compound; symmetry; expt.; method; result
CoSn2 with Zn substituted for 3 of the 8 Co atoms; -; -; r²SCAN; "relative volume of formation -9.96 %; formation enthalpy 0.0647 eV/atom; signed distance to the convex hull of competing phases (negative if stable) 0.080 eV/atom"
Gd2Mo2O7; I4_1/a, No. 88; Gd2Mo2O7 (Fd-3m): bulk modulus 151.8 GPa (powder, 295 K, synchrotron XRD in a diamond anvil cell); r2SCAN+U; "V(300 K) 12.85 A^3/atom; crystal density (300 K) 7.26 g/cm³; static-lattice bulk modulus 194 GPa; 0 K bulk modulus 190 GPa; 300 K bulk modulus 186 GPa; isobaric heat capacity at 300 K 221 J/(mol K)"
LaPd4As2; Cmmm, No. 65; -; r²SCAN; "distance to the convex hull 56 meV per atom; cohesive energy of the solid 4.50 eV atom⁻¹; density of states at the Fermi energy 0.42 per eV per atom; γ_band 6.93 mJ/(mol K²); volumetric mass density 9.23 g/cm³"
TiSnO4; P-42_1m, No. 113; -; r2SCAN, harmonic; "r2SCAN ratio of the top to the bottom of the first phonon gap (1 if gapless) 1; zero-point energy EZP from r2SCAN phonons 70.7 meV per atom; r2SCAN phonon entropy Sph(298 K) 104.4 J/(mol K); harmonic ρc_v(298 K) from r2SCAN 2.741 MJ/(m³·K)"
Fe7Ni2; P-3m1, No. 164; -; r²SCAN; "distance to the convex hull 24 meV per atom; cohesive energy of the solid 4.70 eV atom⁻¹; density of states at the Fermi energy 0.58 per eV per atom; γ_band 12.24 mJ/(mol K²); volumetric mass density 8.08 g/cm³"
MgFeRhPt; F-43m, No. 216; -; r²SCAN; "distance to the convex hull 80 meV per atom; cohesive energy of the solid 4.87 eV atom⁻¹; density of states at the Fermi energy 0.83 per eV per atom; γ_band 7.84 mJ/(mol K²); volumetric mass density 10.99 g/cm³; heat of formation with spin-orbit effects included -0.480 eV atom⁻¹"
CuAu2ZnGa; P2_1/m, No. 11; -; r²SCAN; "distance to the convex hull 60 meV per atom; cohesive energy of the solid 3.14 eV atom⁻¹; density of states at the Fermi energy 0.23 per eV per atom; γ_band 2.75 mJ/(mol K²); volumetric mass density 12.9 g/cm³; heat of formation with spin-orbit effects included -0.141 eV atom⁻¹"
γ′-TiNi3; -; "TiNi3 (P63/mmc): heat capacity 93.5 J/(mol K) (298 K); TiNi3 (hexagonal, P63/mmc): standard entropy 25 cal/(mol K) (298 K)"; r²SCAN; "lowest optical phonon frequency at Γ (imaginary shown as negative) 206.1 1/cm; average linear CTE at 300 K 9.516 10⁻⁶/K; mean Gruneisen parameter ⟨γ⟩ (300 K) 1.804; Cp(300 K) 93.28 J/(mol K); 298.15 K entropy 106.00 J/(mol K)"